As2IrRhSr (#119)
functional: PBEsol, harmonic
lowest non-acoustic phonon frequency at Γ using the PBEsol functional (negative values denote imaginary modes): 94 1/cm
PBEsol maximum zone-center phonon frequency without the nonanalytic term: 255 1/cm
lowest phonon frequency at cell-doubling q-points (PBEsol, negative if imaginary): 23 1/cm
highest phonon frequency calculated with PBEsol: 255 1/cm

BaFNSr (#160)
functional: PBEsol, harmonic
lowest non-acoustic phonon frequency at Γ using the PBEsol functional (negative values denote imaginary modes): 77 1/cm
PBEsol maximum zone-center phonon frequency without the nonanalytic term: 418 1/cm
lowest phonon frequency at cell-doubling q-points (PBEsol, negative if imaginary): 23 1/cm
largest imaginary phonon frequency from PBEsol (shown as negative, 0 if none): 0 1/cm
highest phonon frequency calculated with PBEsol: 462 1/cm
⟨ω_ph⟩ from PBEsol: 169 1/cm

HfSb (P63/mmc), element: Sb
functional: PBEsol, harmonic
lowest non-acoustic phonon frequency at Γ using the PBEsol functional (negative values denote imaginary modes): 125 1/cm
PBEsol maximum zone-center phonon frequency without the nonanalytic term: 175 1/cm
lowest phonon frequency at cell-doubling q-points (PBEsol, negative if imaginary): -11 1/cm
largest imaginary phonon frequency from PBEsol (shown as negative, 0 if none): -11 1/cm
highest phonon frequency calculated with PBEsol: 184 1/cm

Y2Sc3S2 (I4/mmm)
functional: PBEsol, harmonic
lowest non-acoustic phonon frequency at Γ using the PBEsol functional (negative values denote imaginary modes): 89 1/cm
PBEsol maximum zone-center phonon frequency without the nonanalytic term: 323 1/cm
lowest phonon frequency at cell-doubling q-points (PBEsol, negative if imaginary): -70 1/cm
largest imaginary phonon frequency from PBEsol (shown as negative, 0 if none): -70 1/cm
highest phonon frequency calculated with PBEsol: 326 1/cm

BiPd2Pr (#225)
functional: PBEsol, harmonic
lowest non-acoustic phonon frequency at Γ using the PBEsol functional (negative values denote imaginary modes): 67 1/cm
PBEsol maximum zone-center phonon frequency without the nonanalytic term: 127 1/cm
lowest phonon frequency at cell-doubling q-points (PBEsol, negative if imaginary): -41 1/cm
largest imaginary phonon frequency from PBEsol (shown as negative, 0 if none): -41 1/cm
highest phonon frequency calculated with PBEsol: 139 1/cm

BeGaIr2 (#225)
functional: PBEsol, harmonic
lowest non-acoustic phonon frequency at Γ using the PBEsol functional (negative values denote imaginary modes): 155 1/cm
PBEsol maximum zone-center phonon frequency without the nonanalytic term: 355 1/cm
lowest phonon frequency at cell-doubling q-points (PBEsol, negative if imaginary): 95 1/cm
largest imaginary phonon frequency from PBEsol (shown as negative, 0 if none): 0 1/cm
highest phonon frequency calculated with PBEsol: 399 1/cm
⟨ω_ph⟩ from PBEsol: 210 1/cm

3R-AlCuO2
functional: PBEsol, harmonic
lowest non-acoustic phonon frequency at Γ using the PBEsol functional (negative values denote imaginary modes): 154 1/cm
PBEsol maximum zone-center phonon frequency without the nonanalytic term: 752 1/cm
lowest phonon frequency at cell-doubling q-points (PBEsol, negative if imaginary): 75 1/cm
largest imaginary phonon frequency from PBEsol (shown as negative, 0 if none): 0 1/cm
highest phonon frequency calculated with PBEsol: 856 1/cm
⟨ω_ph⟩ from PBEsol: 410 1/cm
measured: highest zone-centre phonon 767 cm⁻¹ (delafossite, powder, Raman spectroscopy)

Zr3Sn (Pm-3m)
functional: PBEsol, harmonic
lowest non-acoustic phonon frequency at Γ using the PBEsol functional (negative values denote imaginary modes): 149 1/cm
PBEsol maximum zone-center phonon frequency without the nonanalytic term: 187 1/cm
lowest phonon frequency at cell-doubling q-points (PBEsol, negative if imaginary): 58 1/cm
largest imaginary phonon frequency from PBEsol (shown as negative, 0 if none): -11 1/cm
highest phonon frequency calculated with PBEsol: 206 1/cm

K4BaU3O12 (Im-3m)
functional: PBEsol, harmonic
lowest non-acoustic phonon frequency at Γ using the PBEsol functional (negative values denote imaginary modes): -75 1/cm
PBEsol maximum zone-center phonon frequency without the nonanalytic term: 782 1/cm
lowest phonon frequency at cell-doubling q-points (PBEsol, negative if imaginary): -76 1/cm
largest imaginary phonon frequency from PBEsol (shown as negative, 0 if none): -76 1/cm
highest phonon frequency calculated with PBEsol: 837 1/cm

Be3GaLiS5 (#1)
functional: PBEsol, harmonic
lowest non-acoustic phonon frequency at Γ using the PBEsol functional (negative values denote imaginary modes): 146 1/cm
PBEsol maximum zone-center phonon frequency without the nonanalytic term: 595 1/cm
lowest phonon frequency at cell-doubling q-points (PBEsol, negative if imaginary): 84 1/cm
largest imaginary phonon frequency from PBEsol (shown as negative, 0 if none): 0 1/cm
highest phonon frequency calculated with PBEsol: 627 1/cm
⟨ω_ph⟩ from PBEsol: 343 1/cm

Ag2STeTl2 (#31)
functional: PBEsol, harmonic
lowest non-acoustic phonon frequency at Γ using the PBEsol functional (negative values denote imaginary modes): 19 1/cm
PBEsol maximum zone-center phonon frequency without the nonanalytic term: 214 1/cm
lowest phonon frequency at cell-doubling q-points (PBEsol, negative if imaginary): 15 1/cm
largest imaginary phonon frequency from PBEsol (shown as negative, 0 if none): 0 1/cm
highest phonon frequency calculated with PBEsol: 219 1/cm
⟨ω_ph⟩ from PBEsol: 81 1/cm

half-Heusler CoSnTa (#216), element: Sn
functional: PBEsol, harmonic
lowest non-acoustic phonon frequency at Γ using the PBEsol functional (negative values denote imaginary modes): 185 1/cm
PBEsol maximum zone-center phonon frequency without the nonanalytic term: 263 1/cm
lowest phonon frequency at cell-doubling q-points (PBEsol, negative if imaginary): 95 1/cm
largest imaginary phonon frequency from PBEsol (shown as negative, 0 if none): 0 1/cm
highest phonon frequency calculated with PBEsol: 314 1/cm
⟨ω_ph⟩ from PBEsol: 185 1/cm

GeO4Ti (#13)
functional: PBEsol, harmonic
lowest non-acoustic phonon frequency at Γ using the PBEsol functional (negative values denote imaginary modes): 162 1/cm
PBEsol maximum zone-center phonon frequency without the nonanalytic term: 781 1/cm
lowest phonon frequency at cell-doubling q-points (PBEsol, negative if imaginary): 98 1/cm
largest imaginary phonon frequency from PBEsol (shown as negative, 0 if none): 0 1/cm
highest phonon frequency calculated with PBEsol: 805 1/cm
⟨ω_ph⟩ from PBEsol: 406 1/cm

LiMgPtSn (#216), element: Pt
functional: PBEsol, harmonic
lowest non-acoustic phonon frequency at Γ using the PBEsol functional (negative values denote imaginary modes): 119 1/cm
PBEsol maximum zone-center phonon frequency without the nonanalytic term: 346 1/cm
lowest phonon frequency at cell-doubling q-points (PBEsol, negative if imaginary): 53 1/cm
largest imaginary phonon frequency from PBEsol (shown as negative, 0 if none): 0 1/cm
highest phonon frequency calculated with PBEsol: 368 1/cm
⟨ω_ph⟩ from PBEsol: 191 1/cm

CuGeSc (#189)
functional: PBEsol, harmonic
lowest non-acoustic phonon frequency at Γ using the PBEsol functional (negative values denote imaginary modes): 109 1/cm
PBEsol maximum zone-center phonon frequency without the nonanalytic term: 287 1/cm
lowest phonon frequency at cell-doubling q-points (PBEsol, negative if imaginary): 72 1/cm
largest imaginary phonon frequency from PBEsol (shown as negative, 0 if none): 0 1/cm
highest phonon frequency calculated with PBEsol: 299 1/cm
⟨ω_ph⟩ from PBEsol: 182 1/cm

O6PbSiTe (#149), element: Te
functional: PBEsol, harmonic
lowest non-acoustic phonon frequency at Γ using the PBEsol functional (negative values denote imaginary modes): 82 1/cm
PBEsol maximum zone-center phonon frequency without the nonanalytic term: 715 1/cm
lowest phonon frequency at cell-doubling q-points (PBEsol, negative if imaginary): 50 1/cm
largest imaginary phonon frequency from PBEsol (shown as negative, 0 if none): 0 1/cm
highest phonon frequency calculated with PBEsol: 775 1/cm
⟨ω_ph⟩ from PBEsol: 403 1/cm

ThCr2Si2-type BaPd2As2 (I4/mmm), element: Ba
functional: PBEsol, harmonic
lowest non-acoustic phonon frequency at Γ using the PBEsol functional (negative values denote imaginary modes): -34 1/cm
PBEsol maximum zone-center phonon frequency without the nonanalytic term: 182 1/cm
lowest phonon frequency at cell-doubling q-points (PBEsol, negative if imaginary): -17 1/cm
largest imaginary phonon frequency from PBEsol (shown as negative, 0 if none): -34 1/cm
highest phonon frequency calculated with PBEsol: 184 1/cm

Ca2FeNiO6 (#148)
functional: PBEsol, harmonic
lowest non-acoustic phonon frequency at Γ using the PBEsol functional (negative values denote imaginary modes): 50 1/cm
PBEsol maximum zone-center phonon frequency without the nonanalytic term: 660 1/cm
lowest phonon frequency at cell-doubling q-points (PBEsol, negative if imaginary): 68 1/cm
largest imaginary phonon frequency from PBEsol (shown as negative, 0 if none): 0 1/cm
highest phonon frequency calculated with PBEsol: 660 1/cm
⟨ω_ph⟩ from PBEsol: 313 1/cm

rutile-type CoF2
functional: PBEsol, harmonic
lowest non-acoustic phonon frequency at Γ using the PBEsol functional (negative values denote imaginary modes): 71 1/cm
PBEsol maximum zone-center phonon frequency without the nonanalytic term: 453 1/cm
lowest phonon frequency at cell-doubling q-points (PBEsol, negative if imaginary): 68 1/cm
largest imaginary phonon frequency from PBEsol (shown as negative, 0 if none): 0 1/cm
highest phonon frequency calculated with PBEsol: 456 1/cm
⟨ω_ph⟩ from PBEsol: 253 1/cm

FH (#36)
functional: PBEsol, harmonic
lowest non-acoustic phonon frequency at Γ using the PBEsol functional (negative values denote imaginary modes): 57 1/cm
PBEsol maximum zone-center phonon frequency without the nonanalytic term: 2789 1/cm
lowest phonon frequency at cell-doubling q-points (PBEsol, negative if imaginary): 20 1/cm
largest imaginary phonon frequency from PBEsol (shown as negative, 0 if none): 0 1/cm
highest phonon frequency calculated with PBEsol: 2929 1/cm
⟨ω_ph⟩ from PBEsol: 854 1/cm

IO2PbSb (#107)
functional: PBEsol, harmonic
lowest non-acoustic phonon frequency at Γ using the PBEsol functional (negative values denote imaginary modes): 62 1/cm
PBEsol maximum zone-center phonon frequency without the nonanalytic term: 387 1/cm
lowest phonon frequency at cell-doubling q-points (PBEsol, negative if imaginary): 30 1/cm
largest imaginary phonon frequency from PBEsol (shown as negative, 0 if none): 0 1/cm
highest phonon frequency calculated with PBEsol: 475 1/cm
⟨ω_ph⟩ from PBEsol: 184 1/cm

BaBeO4Si (#8)
functional: PBEsol, harmonic
lowest non-acoustic phonon frequency at Γ using the PBEsol functional (negative values denote imaginary modes): 48 1/cm
PBEsol maximum zone-center phonon frequency without the nonanalytic term: 953 1/cm
lowest phonon frequency at cell-doubling q-points (PBEsol, negative if imaginary): -44 1/cm
largest imaginary phonon frequency from PBEsol (shown as negative, 0 if none): -44 1/cm
highest phonon frequency calculated with PBEsol: 1042 1/cm

F4Li2Zn (#12)
functional: PBEsol, harmonic
lowest non-acoustic phonon frequency at Γ using the PBEsol functional (negative values denote imaginary modes): 59 1/cm
PBEsol maximum zone-center phonon frequency without the nonanalytic term: 549 1/cm
lowest phonon frequency at cell-doubling q-points (PBEsol, negative if imaginary): 51 1/cm
largest imaginary phonon frequency from PBEsol (shown as negative, 0 if none): 0 1/cm
highest phonon frequency calculated with PBEsol: 639 1/cm
⟨ω_ph⟩ from PBEsol: 293 1/cm

Al12Ba5 (#71)
functional: PBEsol, harmonic
lowest non-acoustic phonon frequency at Γ using the PBEsol functional (negative values denote imaginary modes): 39 1/cm
PBEsol maximum zone-center phonon frequency without the nonanalytic term: 336 1/cm
lowest phonon frequency at cell-doubling q-points (PBEsol, negative if imaginary): 11 1/cm
largest imaginary phonon frequency from PBEsol (shown as negative, 0 if none): 0 1/cm
highest phonon frequency calculated with PBEsol: 336 1/cm
⟨ω_ph⟩ from PBEsol: 164 1/cm